Compound & Space group & Case & observed & Functional & Remark & Result \\
\hline
ScBe2B2C & I4/mmm, tetragonal & - & - & r2SCAN & - & density 2.84 g/cm³; cohesive energy 5.56 eV/atom; states at Fermi level 0.296 per eV per atom \\
LaMg2Ge2 & P-3m1 & - & - & r2SCAN & - & lowest optical phonon at the zone centre (negative if imaginary) 107.5 cm⁻¹ \\
AgTe3 & P4/mmm & face: (0 0 1) & - & a learned potential, on slabs that it relaxed and DFT didn't & - & mean surface energy of the equilibrium shape, from slabs that a learned potential relaxed and DFT didn't 0.36 J/m²; share of the equilibrium shape on its main form of face, from slabs that a learned potential relaxed and DFT didn't 56 %; flatness of the equilibrium shape, from slabs that a learned potential relaxed and DFT didn't 1.12; elongation of the equilibrium shape, from slabs that a learned potential relaxed and DFT didn't 1; sphericity of the equilibrium shape, from slabs that a learned potential relaxed and DFT didn't 0.94; share of the equilibrium shape on {001}, from slabs that a learned potential relaxed and DFT didn't 0.0 % \\
PtPdSi2 & P21/m, monoclinic & biaxial ε∥ = -2%, (010) plane & - & PBEsol & - & lowest optical phonon at the zone centre (negative if imaginary) 61.11 cm⁻¹ \\
La3AlCl2 & P4/mmm & - & - & r2SCAN+rVV10 & - & net moment 0.1 μB/atom \\
YPtSi & Pnma, orthorhombic & - & - & PBEsol & - & energy of formation -1.3 eV/atom \\
Li2BC & R-3m, rhombohedral & - & - & r2SCAN+rVV10, for the best-conducting or the mean polarisation & - & energy of the lowest plasmon for the best-conducting or the mean polarisation 2.14 eV \\
TaReB3 & Cmcm & - & - & PBE & - & energy of formation -0.5 eV/atom \\
PtCu2 & I4/mmm, tetragonal & - & - & PBEsol & - & resistivity times mean free path, ρλ (in the basal plane) 7.295 10⁻¹⁶ Ω m²; resistivity times mean free path, ρλ (along c) 10.26 10⁻¹⁶ Ω m² \\
WSeTe & P63mc, hexagonal & two-dimensional crystal, 1 monolayer & - & HSE06@PBE & - & theoretical band gap 1.7 eV \\
In2AlGaAs4 & Pm, monoclinic & uniaxial [100] strain of +1.5% & - & PBEsol & - & energy relative to the unstrained cell 1.554 meV/atom; uniaxial stress, positive in tension 1.319 GPa \\
U3Si2C & P4/mbm, tetragonal & - & - & r2SCAN & - & largest atomic moment 2.14 μB; magnetisation 0.00 T; size of the spin polarisation at Fermi level 0.0 %; lead of parallel spins over the best other order -29 meV per magnetic atom \\
KNi2TeS & I4mm, tetragonal & double counting: fixed, kelvin: 600 & - & PBEsol+DMFT at 600 K with a fixed double counting & - & magnetic ions' share of the states at the poorer edge of the gap by DMFT, taken as 0 if there is no gap or a wide band sets it 0.0 % \\
lithium iodate & P63, hexagonal & - & optical gap 4.0 eV (single crystal, approximate one-photon absorption edge) & PBE0@PBE & - & theoretical band gap 5.3 eV \\
KScTe2 & R-3m, rhombohedral & - & - & r2SCAN & - & energy of formation -1.5 eV/atom \\
magnesium indium selenide & P-1, triclinic & - & - & r2SCAN+rVV10 & - & lowest optical vibration at Γ 29 cm⁻¹; highest vibration at Γ, with the longitudinal shift 324 cm⁻¹ \\
SnS4 & P-1, triclinic & - & - & r2SCAN+rVV10 & - & net moment 0.0 μB/atom \\
AlSe & C2/m & sheet, 5 layers & - & LDA & - & cleavage energy 0.2 J/m2 \\
Sc2B3H & R-3m, rhombohedral & - & - & r2SCAN & - & energy of formation -0.8 eV/atom \\
tetragonal strontium magnesium molybdate & - & - & - & r2SCAN & - & density 5.29 g/cm³; energy above competing phases -36 meV/atom; cohesive energy 5.70 eV/atom \\
AlB2N2P & I-4m2, tetragonal & biaxial ε∥ = -1.2%, (001) plane & - & PBEsol & - & mean electron mass 0.33 m_e \\
MgNi2(BO3)2 & Pnn2 & - & - & r2SCAN+U & - & volume 9 Å³/atom \\
KAgTe2 & P4/mbm & - & - & r2SCAN+rVV10 & - & volume 33 Å³/atom \\
BiSn2Se3Br & P4/mmm & - & - & r2SCAN+rVV10 & - & density 6.17 g/cm³; cohesive energy 3.11 eV/atom; states at Fermi level 0.092 per eV per atom \\
bismuth copper oxysulfide & P4/nmm, tetragonal & - & - & HSE06 & - & energy of formation -0.7 eV/atom \\
TaMo2 & I4/mmm & - & - & PET-OMAD-S (machine-learned potential) & - & volume 16 Å³/atom \\
CsCl-type cesium fluoride & Pm-3m, cubic & - & CsF (Fm-3m): density 4.64 g/cm³ (single crystal), cohesive energy 164.5 kcal/mol & r2SCAN & - & density 5.25 g/cm³; cohesive energy 3.56 eV/atom \\
zinc silicon nitride & R-3m, rhombohedral & biaxial ε∥ = +0.8%, (0001) plane & - & PET-OMAD-S (machine-learned potential) & - & energy relative to the unstrained cell 2.199 meV/atom; mean in-plane stress, positive in tension 5.211 GPa \\
Rb2Pt3O8 & Pmma, orthorhombic & - & - & r2SCAN+rVV10 & - & volume 16 Å³/atom \\
K2O & I41/amd & - & K2O (Fm-3m): volume 22.22 Å³/atom (diffraction) & HSE06 & - & volume 29 Å³/atom \\
Zn2VN3 & Cmc21, orthorhombic & - & - & r2SCAN+D4 & - & density 5.46 g/cm³; energy above competing phases -122 meV/atom \\
hcp zinc & - & biaxial ε∥ = +2.4%, (0001) plane & - & PBE & doubtful & mean Fermi velocity 12.61 10⁵ m/s \\